Computed values

| crystal | symmetry | system | method | remark | result | lab value |
|---|---|---|---|---|---|---|
| Ba2BiBr | #166 | - | r2SCAN+rVV10 | - | electrons per atom (filled shells, Ba 5p) 6.0; band centre from the valence band top (filled shells, Ba 5p) -13.52 eV; electrons per atom (filled shells, Bi 6s) 1.8; band centre from the valence band top (filled shells, Bi 6s) -9.05 eV; electrons per atom (filled shells, Bi 6p) 5.0; band centre from the valence band top (filled shells, Bi 6p) -0.54 eV | - |
| La3RhZn | #12 | - | r2SCAN | - | plasma frequency 2.23 eV; rms Fermi velocity 2.75 ×10⁵ m/s; resistivity times mean free path 29.5 ×10⁻¹⁶ Ω m²; lowest plasma frequency 1.93 eV; highest plasma frequency 2.62 eV; resistivity times mean free path along best axis 22.0 ×10⁻¹⁶ Ω m² | - |
| tetragonal NaNbO3 | #127 | - | r2SCAN | - | shear modulus 112 GPa; Young's modulus 269 GPa | - |
| BaPtAl3 | #107 | - | r2SCAN | - | mean Bader basin volume (Ba) 25.0 Å³; mean Bader basin volume (Pt) 36.6 Å³; mean Bader basin volume (Al) 16.5 Å³ | - |
| Ba2SiSe4 | #11 | F_Se, site 4f at 0.01 0.51 0.28, in the growth that favours it most | r2SCAN+rVV10 with HSE06 band edges | - | formation energy with Fermi level at valence band top (charge +1) -0.75 eV; formation energy with Fermi level at valence band top (charge -1) 3.62 eV | - |
| Ba2CoTaO6 | Immm | - | r2SCAN+U | - | quadrupole coupling size (Co) 199 MHz; highest NQR line (Co) 42.3 MHz; field gradient Vzz (Ta) -5.78 ×10²¹ V/m²; field gradient's asymmetry (Ta) 0.15; quadrupole coupling size (Ta) 443 MHz; highest NQR line (Ta) 94.8 MHz | - |
| TiAg2 | P6/mmm | - | PBEsol | - | lowest optical phonon at the zone centre (negative if imaginary) 18.16 cm⁻¹ | - |
| ScPd5Au6 | #71 | - | r2SCAN | - | plasma frequency 4.95 eV; rms Fermi velocity 6.22 ×10⁵ m/s; resistivity times mean free path 13.2 ×10⁻¹⁶ Ω m²; lowest plasma frequency 4.84 eV; highest plasma frequency 5.05 eV; resistivity times mean free path along best axis 13.0 ×10⁻¹⁶ Ω m² | - |
| orthorhombic SiSe2 | #72 | - | revPBE+D3 | - | volume 25.5 Å³ per atom | volume = 28.25 Å³/atom (diffraction) |
| C3H2AgN3O2 | #14 | - | r2SCAN+rVV10 shifted to the HSE06 gap | - | theoretical onset above band gap 0.14 eV; onset of direct absorption at 10 per μm 3.02 eV; direct absorption at 589 nm 0.00 per μm; efficiency of an ideal solar cell 0.5 μm thick by direct absorption 6.5 % | - |
| LiSc2BiO6 | #146 | -1.5% biaxial strain in the (0001) plane | BEEF-vdW | doubtful | electron effective mass 0.80 electron masses | - |
| LiSO3F | #12 | - | r2SCAN+rVV10 | - | mean Bader basin volume (Li) 3.2 Å³; mean Bader basin volume (S) 3.5 Å³; mean Bader basin volume (O) 17.4 Å³; mean Bader basin volume (F) 14.2 Å³ | - |